First-principles data

Compound  Symmetry  System  Method  Remark  Result  experiment
Ag2Li2SSe  Pm  -  r²SCAN+D3(BJ)  doubtful  average ε_∞ 5.933; directionally averaged long-wavelength refractive index 2.436  -
Al2As4Sr3  C2/c  (100) biaxial strain, ε = -0.75%  PBEsol  doubtful  average ε_∞ 9.642; directionally averaged long-wavelength refractive index 3.105  -
caesium dichloroiodide (CsICl2)  P6_3/mmc  -  r2SCAN  -  average ε_∞ 2.350; directionally averaged long-wavelength refractive index 1.533; birefringence n_∥ − n_⊥ relative to the optic axis 0.365  CsICl2 (R-3m): refractive index = 1.611 (at 589 nm, in the basal plane, grain immersion in white light)
Au3Bi2CsK2  R-3m  using the CsRb2Au3Bi2 cell parameters  r2SCAN  doubtful  average ε_∞ 8.859; directionally averaged long-wavelength refractive index 2.976  -
Ga5AlP4As2  P3m1  -  PBEsol  doubtful  average ε_∞ 13.73; directionally averaged long-wavelength refractive index 3.706  -
Cs2Na2HgP2  R-3m  -  BLYP+D3(BJ)  doubtful  average ε_∞ 5.567; directionally averaged long-wavelength refractive index 2.360  -
FLuSe  Cmcm  -  PBEsol  -  average ε_∞ 5.426; directionally averaged long-wavelength refractive index 2.329  -
aluminium monoxycarbide (Al2CO)  R-3m  -  PBEsol  doubtful  average ε_∞ 6.087; average lattice thermal conductivity at 300 K 15.20 W/(m·K); phonon thermal conductivity κ_ph in the plane normal to c at 300 K 15.90 W/(m·K); c-axis lattice thermal conductivity at 300 K 13.81 W/(m·K); orientation-averaged phonon thermal conductivity at 300 K for isotopically pure material 15.21 W/(m·K); directionally averaged long-wavelength refractive index 2.467  Al2CO (hexagonal, P63mc): refractive index = 2.11 (at 589 nm, in the basal plane)
CdTe3Zn2  Cm  -  r2SCAN  -  average ε_∞ 7.784; directionally averaged long-wavelength refractive index 2.790  -
Cs3I5In2  C2/m  -  PBEsol  -  average ε_∞ 4.163; directionally averaged long-wavelength refractive index 2.040  -
Sr2SnS3  C2/c  -  PBEsol  -  average ε_∞ 7.476; directionally averaged long-wavelength refractive index 2.734  -
Sc2AlN3  C2/m  -  PBEsol  doubtful  average ε_∞ 9.661; directionally averaged long-wavelength refractive index 3.108  -
Sc2SbAsSe6  Pm  -  r2SCAN  doubtful  average ε_∞ 11.71; directionally averaged long-wavelength refractive index 3.422  -
AlGaIn2S2Se4  P1  -  r²SCAN+D3(BJ)-ATM  -  average ε_∞ 5.966; directionally averaged long-wavelength refractive index 2.443  -
ordered Rb2Se0.5Te0.5  R-3m  -  PBEsol  -  average ε_∞ 3.479; directionally averaged long-wavelength refractive index 1.865; birefringence n_∥ − n_⊥ relative to the optic axis 0.001  -
KCdCl2Br  P4/mmm  -  AM05  -  average ε_∞ 3.482; directionally averaged long-wavelength refractive index 1.866; birefringence n_∥ − n_⊥ relative to the optic axis 0.070  -
InLa2NaTe4  P2/m  -  PBEsol  doubtful  average ε_∞ 9.607; directionally averaged long-wavelength refractive index 3.100  -
F6HgSn  R-3  -  BLYP  -  average ε_∞ 2.539; directionally averaged long-wavelength refractive index 1.594; birefringence n_∥ − n_⊥ relative to the optic axis 0.039  -
Cu2Se4ZnZr  I-42m  [001]–[100] shear strain: +4.5%  PBEsol  doubtful  average ε_∞ 10.64; directionally averaged long-wavelength refractive index 3.262  -
corundum-type indium sesquioxide  -  (11-20) plane strained biaxially by +1.5%, remaining dimensions unchanged  PBEsol  doubtful  average ε_∞ 5.349; directionally averaged long-wavelength refractive index 2.313  unstrained In2O3 (Ia-3): electronic permittivity = 4.08 (single crystal); unstrained In2O3 (cubic, Tl2O3 type, Ia-3): refractive index = 2.08 (at 589.3 nm)